Computed values

We ran MACE-MPA-0 (machine-learned potential) on Be3Hg5S6Se2 (P3m1, No. 156) (remark: without LO-TO splitting) and found that its maximum zone-center phonon frequency (no LO-TO splitting) is 577 cm-1.
We ran HSE06 hybrid DFT on W4PdGaS8 (F-43m, No. 216) (remark: without LO-TO splitting) and found that its maximum zone-center phonon frequency (no LO-TO splitting) is 603 cm-1.
When K2CrSe2 (Ibam, No. 72) is calculated with DFT (PBEsol) (remark: not the ground state; without LO-TO splitting), the maximum zone-center phonon frequency (no LO-TO splitting) is 231 cm-1.
In experiments on NaBa2O6I (Fm-3m), the highest zone-centre phonon is 717 cm⁻¹ (powder, Raman spectroscopy). When NaBa2O6I (Fm-3m) is calculated with DFT (PBEsol) (remark: without LO-TO splitting), the maximum zone-center phonon frequency (no LO-TO splitting) is 711 cm-1.
When MgBeZn2Te4 (R3m, No. 160) ((10-10) biaxial strain, ε∥ = -2.4%, ε⊥ = 0) is calculated with HSE06 hybrid DFT (remark: without LO-TO splitting), the maximum zone-center phonon frequency (no LO-TO splitting) is 498 cm-1.
When L12 Pd3Sn ((001) biaxial strain, ε∥ = +3.6%, ε⊥ = 0) is calculated with PET-OMat-S (machine-learned potential) (remark: without LO-TO splitting), the maximum zone-center phonon frequency (no LO-TO splitting) is 161 cm-1.
We ran r2SCAN meta-GGA on NaHS (I4/m, No. 87) (remark: without LO-TO splitting) and found that its maximum zone-center phonon frequency (no LO-TO splitting) is 2518 cm-1.
We ran SevenNet-0 (machine-learned potential) on MnRh2Al3 (P4/mmm, No. 123) ((001) in-plane biaxial strain of -1.5%) (remark: without LO-TO splitting) and found that its maximum zone-center phonon frequency (no LO-TO splitting) is 367 cm-1.
We ran GFN1-xTB (tight binding) on Si7C (Amm2, No. 38) (with the lattice vectors of Ge7C) (remark: without LO-TO splitting) and found that its maximum zone-center phonon frequency (no LO-TO splitting) is 434 cm-1.
When CaWF6 (Fm-3m, No. 225) is calculated with PET-MAD-S 1.6 (machine-learned potential) (remark: without LO-TO splitting), the maximum zone-center phonon frequency (no LO-TO splitting) is 663 cm-1.
When MgHg3S2Te2 (R3m, No. 160) is calculated with DFT (PBEsol) (remark: without LO-TO splitting), the maximum zone-center phonon frequency (no LO-TO splitting) is 275 cm-1.
When NaHg2GaTe4 (I-42m, No. 121) is calculated with r2SCAN meta-GGA (remark: without LO-TO splitting), the maximum zone-center phonon frequency (no LO-TO splitting) is 202 cm-1.
When V3Cr (Fm-3m, No. 225) is calculated with DFT-LDA (remark: without LO-TO splitting), the maximum zone-center phonon frequency (no LO-TO splitting) is 303 cm-1.
We ran DFT (PBEsol) on SrMg2Se3 (Immm, No. 71) (with the lattice vectors of CaMg2Se3) (remark: without LO-TO splitting) and found that its maximum zone-center phonon frequency (no LO-TO splitting) is 264 cm-1.
When NbMnAl (P63/mmc) is calculated with MACE-MPA-0 (machine-learned potential) (remark: without LO-TO splitting), the maximum zone-center phonon frequency (no LO-TO splitting) is 334 cm-1.
We ran HSE06 hybrid DFT on Pb2Sn2Se2TeS (Cm, No. 8) (-1.6% [010] uniaxial strain) (remark: doubtful: the cells may differ in a second way, such as a distortion that only some of them made, so their differences needn't come from the stated change; without LO-TO splitting) and found that its maximum zone-center phonon frequency (no LO-TO splitting) is 179 cm-1.
We ran r2SCAN meta-GGA on Nb2RuCu3 (P63/mmc, No. 194) (remark: without LO-TO splitting) and found that its maximum zone-center phonon frequency (no LO-TO splitting) is 346 cm-1.
We ran r2SCAN meta-GGA on BaMo2O4(PO4)2 (P21/c) (remark: without LO-TO splitting) and found that its maximum zone-center phonon frequency (no LO-TO splitting) is 1133 cm-1.
When VTiCN (R3m, No. 160) (at 7.5 GPa) is calculated with HSE06 hybrid DFT (remark: without LO-TO splitting), the maximum zone-center phonon frequency (no LO-TO splitting) is 758 cm-1.
When SrZrPd2 (P4/mmm, No. 123) ((001) in-plane biaxial strain of -1.5%) is calculated with DFT (PBEsol) (remark: doubtful: the k-mesh, or the interpolation on it, may be too coarse; without LO-TO splitting), the maximum zone-center phonon frequency (no LO-TO splitting) is 182 cm-1.
When InAlPSb (R3m, No. 160) is calculated with r2SCAN meta-GGA (remark: without LO-TO splitting), the maximum zone-center phonon frequency (no LO-TO splitting) is 352 cm-1.
We ran r2SCAN meta-GGA on AlGaTe3 (Cc) (-1% biaxial strain in the (100) plane) (remark: without LO-TO splitting) and found that its maximum zone-center phonon frequency (no LO-TO splitting) is 341 cm-1.
When TaCu3 (Pm-3m) (on the lattice of VCu3) is calculated with SevenNet-0 (machine-learned potential) (remark: without LO-TO splitting), the maximum zone-center phonon frequency (no LO-TO splitting) is 271 cm-1.
We ran GFN1-xTB (tight binding) on TiO (P-62m) (+1.5% biaxial strain in the (0001) plane) (remark: without LO-TO splitting) and found that its maximum zone-center phonon frequency (no LO-TO splitting) is 453 cm-1.